HSE06+D3(BJ) gives NbW3Se7Te (No. 156) a calculated energy gap of 0.0 eV.

HSE06+D3 gives ZnNiC8O8N12H20Cl4 (No. 2) (no spin) a calculated energy gap of 3.7 eV.

HSE06 predicts that KAgTiF6 (No. 149) (on the lattice of KAgZrF6) has a calculated energy gap of 4.8 eV.

HSE06 predicts that FrTiSe2 (C2/c) has a calculated energy gap of 1.9 eV.

HSE06 predicts that CsCrI3 (cesium chromium triiodide) (No. 60) has a calculated energy gap of 2.3 eV.

HISS gives Mo4Cr (I4/m) a calculated energy gap of 0.0 eV.

HSE06 predicts that ordered In0.75Al0.25As0.5Sb0.5 (No. 156) has a calculated energy gap of 0.0 eV.

HSE06 predicts that C12H6MnN2O4 (No. 15) has a calculated energy gap of 2.7 eV.

HSE06 gives YSe (yttrium monoselenide) (No. 187) a calculated energy gap of 0.0 eV. Experiment gives YSe (Fm-3m) a band gap of 0 eV (a metal, no gap).

G0W0 with spin-orbit coupling predicts that BiIn17Mo3O36 (No. 1) has a calculated energy gap of 3.0 eV.

PBEsol gives ordered Mg0.25Hg0.75S0.5Te0.5 (No. 6) (-0.8% biaxial strain in the (001) plane) a calculated energy gap of 0.0 eV.

LDA gives Mg4Rh2CoAu (No. 166) a calculated energy gap of 0.0 eV.

r2SCAN gives MgIn2Sn (No. 99) a calculated energy gap of 0.0 eV.

HSE06 gives CuInTe2 (copper indium telluride) (No. 31) a calculated energy gap of 0.3 eV. Experimentally, CuInTe2 (I-42d) has a band gap of 0.96 eV (approximate).

HSE06 gives TiNb2CN2 (No. 164) a calculated energy gap of 0.0 eV.

LDA predicts that MnCrB4 (No. 191) (2 + 2 superlattice) has a calculated energy gap of 0.0 eV.

HSE06 predicts that K2InBr5 (C2) has a calculated energy gap of 3.9 eV.

rev-vdW-DF2 gives AgAlS2 (silver aluminum sulfide) (No. 156) a calculated energy gap of 1.7 eV. In the lab, AgAlS2 (I-42d) shows a band gap of 3.13 eV (single crystal, room-temperature gap).

r2SCAN gives Fe3Ni (No. 71) a calculated energy gap of 0.0 eV.

an optimally tuned hybrid predicts that Ca2(CO3)F2 (Pbcn) has a calculated energy gap of 10.1 eV.

HSE06 gives Li2C2 (lithium carbide) (No. 71) a calculated energy gap of 4.7 eV.

an optimally tuned hybrid with spin-orbit coupling predicts that W2Si3O12 (No. 150) has a calculated energy gap of 4.5 eV.

HSE06 gives CuU3O10 (P-1) a calculated energy gap of 3.2 eV.

HSE06 predicts that chalcopyrite zinc germanium phosphide (-0.5% biaxial strain in the (001) plane) has a calculated energy gap of 1.9 eV. When unstrained ZnGeP2 (I-42d) is measured, the band gap is 2.2 eV.

HSE06 predicts that TlSn2(PO4)3 (No. 167) has a calculated energy gap of 5.0 eV.

HSE06 gives BaZn(CO3)2 (No. 148) a calculated energy gap of 5.8 eV.

PBEsol predicts that Ti4Fe (No. 87) (+0.8% biaxial strain in the (001) plane) has a calculated energy gap of 0.0 eV.

HSE06 predicts that Mn3Si (trimanganese silicide) (No. 223) has a calculated energy gap of 0.0 eV. Experimentally, Mn3Si (Fm-3m) has a band gap of 0 eV (a metal, no gap).

HSE06 predicts that LiNiGeO4 (No. 74) has a calculated energy gap of 2.0 eV.

r2SCAN predicts that BaCa2MgRh (No. 123) has a calculated energy gap of 0.0 eV.

HSEsol predicts that Cs2Te3 (No. 62) has a calculated energy gap of 1.4 eV.

HSE12 predicts that ordered YGa0.5Al0.5 (No. 123) has a calculated energy gap of 0.0 eV.